Calculations on PbHgS2 [R3m, #160] with GW (G0W0 from PBE) yield a calculated band gap of 1.2 eV. Calculations on OsAl2 [I4/mmm] with GGA-PBEsol yield a Hill shear modulus of 150.3 GPa, an E_VRH of 361.5 GPa, a C11 of 349.7 GPa, a C12 of 135.6 GPa, a C13 of 124.5 GPa and a C33 of 353.4 GPa. With r²SCAN, we obtain for Ca3Sb2 [I-43d] a ρ_calc of 3.67 g/cc, an energy above the convex hull of competing phases of 146 meV per atom and a cohesive energy of 3.34 eV per atom. Calculations on Si5O8Br4 [I-4, #82] with r²SCAN yield a ρ_calc of 2.34 g/cc, an energy above the convex hull of competing phases of 51 meV per atom and a cohesive energy of 5.37 eV per atom. With r²SCAN+U, we obtain for Ba2La2Mn4O11 [Pmmm, #47] an average volume per atom of 13 Å³/atom. Calculations on BaPbO2 [Fdd2, #43] with r²SCAN yield a ρ_calc of 7.81 g/cc and a cohesive energy of 4.63 eV per atom. Calculations on V3Cr2B2C3 [Cmmm, #65] with r²SCAN yield a shear modulus μ of 226 GPa and a modulus of elasticity of 546 GPa. With HSEsol, we obtain for BaYCuTe3 [Cmcm] a calculated minimum direct band gap of 1.40 eV, a ρ_calc of 6.15 g/cc and an energy above the convex hull of competing phases of -41 meV per atom. Calculations on N_{C} (next to 1 Si) in PbSi2C3 [P63mc, #186] (sublattice concentration 1/18) with WC yield a calculated occupied-unoccupied gap of 0.000 eV. Calculations on TmAgH [P4/mmm] with r²SCAN yield a ρ_calc of 10.08 g/cc and a density of states at the Fermi level of 0.38 per eV per atom. With GGA-PBEsol, we obtain for TiNbS2 [P-6m2] a ρph(300 K) along the most conductive axis of 12.96 μΩ-cm, a resistivity anisotropy ρ_max/ρ_min of 1.37, a phonon contribution to the electrical resistivity at 77 K (Ziman formula) of 1.31 μΩ-cm, a temperature coefficient of resistivity (TCR) due to electron-phonon scattering at 300 K of 0.41 % per K, a Drude relaxation time at 300 K of 14.6 fs and a plasma frequency (PBEsol) of 4.60 eV. With GGA-PBEsol, we obtain for CoTe [P63/mmc, #194] a phonon-limited in-plane resistivity ρab at 300 K of 17.37 μΩ-cm, a c-axis ρe-ph at 300 K of 20.47 μΩ-cm, an electron-phonon interaction constant lambda of 0.354 and an electron MFP at 300 K of 5.972 nm. Calculations on MgZn2SSe2 [I-4m2, #119] with HSE06@PBE yield a calculated minimum direct energy gap of 2.993 eV. Calculations on Ca2Eu2Sb2O [I4/mmm, #139] with GGA-PBE yield a ρ_calc of 5.52 g/cc, an energy above the convex hull of competing phases of 54 meV per atom, a cohesive energy of 3.88 eV per atom and a density of states at the Fermi level of 0.19 per eV per atom. Calculations on A15 Nb3Sn (NM calculation) with r²SCAN yield a calculated band gap of 0.0 eV. Experiment gives Nb3Sn (A15, Pm-3n) a band gap of 0 eV (a metal, no gap). With GGA-PBEsol, we obtain for Heusler ScPd2Sn a near-Fermi-level density of states (DOS, window half-width ≈ 0.2 eV) of 0.483 states/eV per atom, an average electron speed at the Fermi level of 4.929 10⁵ m/s, a Hill shear modulus of 35.54 GPa, an E_VRH of 98.42 GPa, a C11 of 159.4 GPa and a C12 of 133.6 GPa. Calculations on NiSi3P4 [I-42m] (+1% biaxial strain in the (001) plane) with GGA-PBEsol yield a strain perpendicular to the (001) plane of -0.957 %. Calculations on a sheet of PdPtSTe [R3m] (1 layer) with optB88-vdW yield a cleaving energy of 0.7 J/m2. Calculations on MnMo2O4 [I41/amd, #141] with r²SCAN+U+rVV10 yield a ρ_calc of 5.92 g/cc and an energy above the convex hull of competing phases of -29 meV per atom. With r²SCAN, we obtain for Li3Ge [R3m, #160] a magnetization M of 0.0 μB per atom. Calculations on HfWNbC3 [P3m1, #156] with GGA-PBE yield a near-Fermi-level density of states (DOS, window half-width ≈ 0.2 eV) of 0.346 states/eV per atom. With rev-vdW-DF2, we obtain for a 2D sheet of black As (1-layer) a cleaving energy of 0.5 J/m2. Calculations on TlSbSe2 [Amm2, #38] with r²SCAN+rVV10 yield a ρ_calc of 7.12 g/cc, an energy above the convex hull of competing phases of 52 meV per atom and a cohesive energy of 2.98 eV per atom. With r²SCAN, we obtain for LaPt2Al2 [I4/mmm, #139] a calculated band gap of 0.0 eV. Calculations on CsAg3S2 [P-3m1] with DD-r²SCANH with spin-orbit coupling yield a calculated band gap of 3.7 eV. With AM05, we obtain for NaNCO [R3m] (-2% biaxial strain in the (11-20) plane) an average volume per atom of 14 Å³/atom. Experiment gives unstrained NaNCO (R3m) a volume of 13.93 Å³/atom (diffraction). Calculations on Sc3NiBe3Si2 [P-62m, #189] with a learned potential, which relaxed it where DFT didn't yield a volume V from ML-potential-only geometry optimization of 14.22 Å³/atom, an E_form (relaxed and evaluated with an ML potential) of -0.522 eV per atom and an energy above the convex hull after relaxation with a machine-learned potential alone of 70 meV per atom. With WC, we obtain for VN [P4/nmm, #129] (remark: doubtful: it includes the strain energy of another functional's geometry) a ΔEf of -1.1 eV per atom. Measurements on VN (B1, Fm-3m) find a formation enthalpy of -217.3 kJ/mol, or -1.126 eV/atom. With r²SCAN+rVV10, we obtain for Rb2AgScF6 [R-3] a ρ_calc of 4.35 g/cc, an energy above the convex hull of competing phases of 2 meV per atom and a cohesive energy of 4.66 eV per atom. Calculations on Zr3NbO [Pm-3m] with r²SCAN yield an average volume per atom of 18 Å³/atom. Calculations on KCu2BeS3 [Pmm2] with r²SCAN yield a magnetization M of 0.0 μB per atom. Calculations on Mg4O(SO4)3 [P-43m, #215] with GGA-PBE yield a ρ_calc of 1.37 g/cc, an energy above the convex hull of competing phases of 39 meV per atom and a cohesive energy of 4.75 eV per atom.